Computed values

r2SCAN run on pyrite-type PdSb2 finished: plasma frequency = 2.88 eV, rms Fermi velocity = 4.97 ×10⁵ m/s, resistivity times mean free path = 31.0 ×10⁻¹⁶ Ω m²
r2SCAN run on Ca4MgPd5 (space group P4/mmm) finished: mean Bader charge (Ca) = 1.33 e, mean Bader charge (Mg) = 1.56 e, mean Bader charge (Pd) = -1.37 e
r2SCAN run on GaAlAsP (space group R3m), V_P^× defect, P-rich finished: unrelaxed formation energy = 4.36 eV, change of net moment = 1 μB
r2SCAN run on Hf2NbNi (space group P4/mmm) finished: colour CIELAB (L*) = 83, colour CIELAB (a*) = 1, colour CIELAB (b*) = 11, colour CIELAB (C*) = 11
r2SCAN run on Li4GaIrO6 (space group C2) finished: sizes of spin moments (with spin-orbit coupling, Ir) = 0.74 μB, sizes of spin moments (with spin-orbit coupling, O) = 0.10 μB
GFN1-xTB (tight binding) run on Si (space group C2/m) finished: hole mass (harmonic mean over directions) = 0.356 m_e; vs experiment: Si (Fd-3m): hole mass 0.49 m_e (300 K)
r2SCAN run on K2PuHfO6 (space group Fm-3m) finished: nearest neighbours (Pu–O) = 2.07 Å, nearest neighbours (Hf–O) = 2.08 Å, nearest neighbours (K–O) = 2.93 Å
Boltzmann equation in r2SCAN run on ZnGaAlHfN4 (space group I-4), temperature: 300 finished: mean lattice thermal conductivity in r2SCAN at 300 K = 31.0 W/(m K), lattice thermal conductivity in its worst direction at 300 K by the Boltzmann equation in r2SCAN = 29.05 W/(m K), ratio of the best direction's lattice thermal conductivity to the worst's at 300 K by the Boltzmann equation in r2SCAN = 1.10, mean width of the phonons, as a share of their frequency, at 300 K by the Boltzmann equation in r2SCAN = 0.61 %, share of the lattice thermal conductivity that is tunnelling between modes at 300 K by the Boltzmann equation in r2SCAN = 0.31 %
r2SCAN shifted to the HSE06 gap run on YF3 (space group P63/m) finished: refractive index at long wavelengths = 1.52, electronic permittivity = 2.31, refractive index at 589 nm = 1.53, birefringence at long wavelengths = 0.025, birefringence at 589 nm = 0.026, Abbe number = 100; vs experiment: YF3 (Pnma): refractive index 1.46 (at 2500 nm), electronic permittivity 2.453 (along c, 295 K, polarized infrared reflectance)
strained cells' levels (r2SCAN, without spin-orbit coupling) run on La3Cu3BiSb3 (space group R3c), temperature: 900, bands: hse06, carriers: holes, doping: 19 finished: holes' deformation potential = 1.4 eV
r2SCAN run on NaPtIn5 (space group P4/mmm) finished: mean interband ε2 from 800 to 2500 nm = 47
r2SCAN run on La2In5Ge (space group Pbam) finished: interband ε2 (3 eV) = 8.2, interband ε2 (5 eV) = 7.1